Q: What volume of the conventional unit cell has been measured for TePb (Fm-3m, 8 atoms per cell, diffraction)?
A: 269.8 Å³, or 33.73 Å³ per atom.

Q: What volume of the conventional unit cell has been measured for NaTaO3 (E2_1 (perovskite type), Pm-3m, Z = 1)?
A: 58.86 Å³, or 11.77 Å³ per atom.

Task: give the experimental result for NiP2 (pyrite, Pa-3, 12 atoms per cell, 298 K).
Answer: volume of the conventional unit cell 164.8 Å³, or 13.74 Å³ per atom

Task: give the experimental result for Na2H8C6O11S2 (P-1, 58 atoms per cell, 100 K, diffraction).
Answer: volume of the conventional unit cell 580.1 Å³, or 10.00 Å³ per atom